Simulation summary

Compound & Space group & Case & Functional & Remark & Result & measured \\
\hline
rhombohedral BaCu$_6$Al$_{12}$ & #166 & - & DFT-r2SCAN & - & ε$_2$ at 3 eV excluding the intraband (Drude) term 15; ε$_2$ at 5 eV excluding the intraband (Drude) term 4.6 & - \\
tetragonal Sr$_2$AgSbO$_6$ & #87 & - & DFT (LDA) & - & average volume per atom 13 Å^3/atom & - \\
triclinic C$_9$H$_{10}$Br$_2$O & #2 & - & r2SCAN+rVV10 shifted to the HSE06 gap & - & principal refractive index at 589 nm (37° from a) 1.70; 589 nm refractive index for polarization 39° off the c-axis 1.84; refractive index at 589 nm in a direction 25° from the b axis 1.99 & - \\
monoclinic CH$_7$N$_7$O$_4$ & #7 & at p = 1.5 GPa & CHGNet 0.3.0+D3(BJ) (machine-learned potential) & doubtful: it relaxed to a cell whose proportions differ from the given one's by over 8% & average volume per atom 8 Å^3/atom & CH7N7O4 (Pc) at ambient pressure: volume = 9.59 Å³/atom (293 K, diffraction) \\
hexagonal HfPtAl & #189 & - & DFT-r2SCAN & - & unscreened plasma energy of the conduction electrons 3.48 eV; minimum unscreened plasma energy over polarizations 2.57 eV; lowest bulk plasmon energy 17.81 eV; solar energy absorption of an opaque layer 44 %; luminous transmittance T$_{lum}$ for a 10 nm thin film 22 %; hyperbolic spectral bandwidth Δ(ħω) 0.00 eV & - \\
rhombohedral ScHf$_2$Ru$_4$Al & #166 & - & DFT-r2SCAN & - & Hf–Ru nearest-neighbor distance 2.63 angstrom; Ru–Al nearest-neighbor distance 2.67 angstrom; Sc–Ru nearest-neighbor distance 2.74 angstrom & - \\
rhombohedral K$_2$LiNiBr$_6$ & #166 & - & r2SCAN+U+rVV10 & - & ħω_p 1.30 eV; root mean square (RMS) electron velocity on the Fermi surface 2.65 ×10⁵ m/s; ρ$_0$ × λ 82.1 ×10⁻¹⁶ Ω m²; min. plasma freq. 0.20 eV; ω$_p$,max 1.59 eV; electrical resistivity times electron mean free path (ρ·λ) for transport along the best axis 55.8 ×10⁻¹⁶ Ω m² & - \\
tetragonal Zr$_2$AgZn & #123 & - & DFT-PBEsol & - & elastic modulus C$_{13}$ 111.0 GPa; elastic modulus C$_{33}$ 147.6 GPa; elastic modulus C$_{44}$ 64.94 GPa; VRH Poisson's ratio 0.379 & - \\
UOS & P4/nmm & - & DFT-r2SCAN & - & calculated energy gap for the semiconducting spin direction 1.28 eV & - \\
hexagonal Ti$_2$RhPtAl$_2$ & #187 & - & DFT-r2SCAN & - & calculated electronic band gap 0.0 eV & - \\
CaPdAl5 & P4/mmm & - & DFT-r2SCAN & - & shear modulus 60.2 GPa; Young's modulus E 145 GPa; transverse contraction ratio 0.21; crystal density 3.64 g cm⁻³; hydrostatic bulk modulus 82.9 GPa; universal anisotropic index 0.19 & - \\
orthorhombic Ag$_2$ZnFeF$_7$ & #74 & - & r2SCAN+U & - & E_above_hull 9 meV/atom; crystal density 5.31 g cm⁻³ & - \\
orthorhombic SrAu$_5$Sb$_2$ & #71 & - & DFT-r2SCAN & - & resistivity × MFP, worst axis 22.1 ×10⁻¹⁶ Ω m² & - \\
rhombohedral CaHf(BO$_3$)$_2$ & #148 & - & DFT-r2SCAN & without LO-TO splitting & highest phonon wavenumber at q = 0 (without LO–TO splitting) 1248 cm⁻¹ & - \\
TiN(001) on a LiAlO$_2$(100) (γ-LiAlO2 type) substrate & - & - & r2SCAN+rVV10 & this method failed a lab check: a work of adhesion's change between two substrates & work of separation W$_{sep}$ 0.86 J/m²; work of adhesion W$_{ad}$ (at most 2γ_metal) 0.86 J/m²; θ$_c$ 121 ° & - \\
Ba4Tb8Rh14Ir9 & P2/m & - & DFT-r2SCAN & - & ΔE$_f$ -0.6 eV/atom & - \\